InSi24Ta11 [C2, #5] / r2SCAN meta-GGA / E_form: -0.3 eV/atom
Ca2RhCuN [P4/mmm] / PET-OMat-S (machine-learned potential) / lowest zone-center optical phonon frequency (negative if imaginary): 45.10 1/cm
HfMoSi [Pnma, #62] / r2SCAN meta-GGA / α_a (300 K): 6.3 ppm/°C / α_b (300 K): 6.7 ppm/°C / α_c(300 K): 5.4 ppm/°C
HgS3SeZn3 [R3m, #160], (11-20) face, film 3.9 angstroms in thickness / HISS / calculated E_g^dir: 3.561 eV
H4K2Mg [I4/mmm, #139], samarium atom occupying a potassium lattice site (SmK) / HSE06 hybrid DFT (remark: 4f levels left out) / (2+/+) CTL above the VBM: 3.56 eV / (2+/+) CTL below the CBM: 0.95 eV / (+/0) CTL above the VBM: 3.96 eV / (+/0) CTL below the CBM: 0.55 eV
Cr(110)–Li2O(111) interface / r²SCAN+rVV10 (remark: this method failed a lab check: a work of adhesion's change between two substrates) / W_sep: 0.59 J m⁻² / W_adh (upper limit 2 × metal surface energy): 0.59 J m⁻² / wetting angle θ: 144 deg
Al4GaNi2 [R-3m, #166] / r2SCAN meta-GGA / small-sphere absorption in water over the 400–700 nm range: 19 μm²/μm³ / small-sphere absorption in water over the 700–1350 nm range: 3.7 μm²/μm³
Hf2Si2Ti [C2/m, #12] / r2SCAN meta-GGA / Debye temperature from elastic wave velocities: 391.1 K
C12H20N2O6 [P-1] / r²SCAN+rVV10 / minimum hydrogen–oxygen bond distance d_min: 1.01 Å / minimum hydrogen–nitrogen bond distance d_min: 1.02 Å / minimum carbon–hydrogen bond distance d_min: 1.09 Å / minimum carbon–oxygen bond distance d_min: 1.22 Å
Y2Ni2Sn [Immm], (101) surface, ending in half a plane of Ni over Y / r2SCAN meta-GGA / shift of the outer Ni atoms toward the vacuum, relative to the slab midplane: -0.34 Å
trigonal TiSe2(0001) on top of rhombohedral LaSb5O12(10-11) / r²SCAN+rVV10 (remark: this method failed a lab check: work of separation) / W_sep: 0.166 J m⁻²
Hg2MgS3 [Cmc21, #36], (110) face, MgHgS2-terminated, with MgHgS2 beneath, from the bulk band edges / HSE06 hybrid DFT / conduction band minimum below the vacuum level: 4.7 eV
CaGeO5Si [C2/c, #15], silicon-site vacancy (VSi) / r²SCAN with HSE06 band edges (remark: further charges may be stable) / (0/-) CTL above the VBM: 2.33 eV / (0/-) CTL below the CBM: 3.39 eV / (-/2-) CTL above the VBM: 2.50 eV / (-/2-) CTL below the CBM: 3.22 eV / (2-/3-) CTL above the VBM: 3.08 eV / (2-/3-) CTL below the CBM: 2.64 eV
AlCu4Ni2 [R3m, #160], (0001)-plane biaxial strain: -2.4% / HSE03 (remark: doubtful) / spin polarization near the Fermi level: -18.05 %
BaO4Tm2 [Pnma, #62], 300 K / r2SCAN meta-GGA / 50% quantile of the κ_L-weighted phonon frequency distribution: 58 1/cm / 90% quantile of the κ_L-weighted phonon frequency distribution: 136 1/cm
BNbNi2O6 [Pnma, #62], 600 K / r²SCAN+U / median free path of the heat carriers: 31 nm / κ-weighted median phonon speed: 3.7 km s⁻¹ / thermal-conductivity-weighted median phonon lifetime: 6.4 ps
AlNiSc [P31m, #157], neutral scandium-site vacancy (VSc), 27-atom supercell / MVS / N(E) within ~0.4 eV of E_F: 0.636 states/eV per atom
Cu2Te4W [I-42m, #121] / HSE06 hybrid DFT / calculated monolayer band gap: 1.19 eV
CaS2Sn [Pmn21, #31] / r²SCAN shifted to the HSE06 gap / calculated absorption threshold measured from the band-gap energy: 0.01 eV / direct absorption onset at α = 10 μm⁻¹: 1.84 eV / linear absorption coefficient (direct transitions, 589 nm): 13 per μm / theoretical maximum power conversion efficiency of a 0.5 μm thick solar cell from direct absorption: 30.8 %
Ag2HgS2Se2Sn [Amm2, #38] / DFT (PBEsol) / E_form: -0.2 eV/atom
B6Co19Pr5 [P6/mmm, #191] / r²SCAN+DMFT at 600 K with a fixed double counting, paramagnetic (remark: 4f levels left out; 4f moments left out) / DMFT-calculated electronic gap of the paramagnet: 0.0 eV / DMFT local moment μ_loc (instantaneous): 1.607 μB / DMFT persistent local moment: 0.91 μB
a-SnZnWOx (Sn:Zn:W = 77:13:10) / r²SCAN+rVV10 (remark: a learned potential made the glass; this method failed its lab check; its conductivities tend to be low) / Allen–Feldman thermal conductivity κ_AF at 300 K: 0.726 W/(m K) / thermal diffusivity coefficient at 300 K: 0.303 mm²/s
Co4GaY4 [C2/m, #12] / DFT-LDA / E_form: -0.4 eV/atom
Hf3ZrO8 [I-42m], Nb on Zr's site / HSE06 hybrid DFT / (+/0) CTL above the VBM: 3.83 eV / (+/0) CTL below the CBM: 2.34 eV / (0/-) CTL above the VBM: 4.40 eV / (0/-) CTL below the CBM: 1.77 eV
AsBaBi [C2/m, #12] / HSE06 hybrid DFT / calculated electronic band gap E_g with SOC included: 0.00 eV
Zn2MgSi2O7 [P-421m] / DFT (PBEsol) / mean atomic volume: 12 A^3/atom
Bi2La4N [I4/mmm, #139] / r²SCAN+rVV10 / mean atomic volume: 30 A^3/atom
Ba2BiMgO6 [Fm-3m] / r2SCAN meta-GGA / average Bader volume per Ba atom: 22.4 Å³ / average Bader volume per Bi atom: 11.8 Å³ / average Bader volume per Mg atom: 4.6 Å³ / average Bader volume per O atom: 14.0 Å³
CaSb4Sr5 [C2/m, #12] / HSE06 hybrid DFT / calculated direct band gap: 0.59 eV / calculated electronic band gap E_g with SOC included: 0.47 eV / calculated SOC-corrected minimum direct gap: 0.56 eV
CoLaS3 [Pnma, #62] / r2SCAN meta-GGA / electron effective mass m_n* (density of states): 3.5 m_0 / effective density of states in the conduction band at 300 K: 1.7e+20 cm^-3 / splitting between the lowest and second-lowest conduction bands: 0.00 eV / hole effective mass m_h*: 0.58 m_0 / valence-band density-of-states effective mass: 0.66 m_0 / N_v at 300 K: 1.3e+19 cm^-3
CCaCsFO3 [P-62m, #189] / r2SCAN meta-GGA / minimum carbon–oxygen bond distance d_min: 1.29 Å / minimum calcium–fluorine bond distance d_min: 2.27 Å / minimum cesium–oxygen bond distance d_min: 3.09 Å
NiPt [Pm, #6] / r2SCAN meta-GGA / net magnetization: 0.6 μB per atom; vs experimental value: Ni0.5Pt0.5 (alloy, Fm-3m): saturation moment per atom = 0.22 μB (average moment per atom)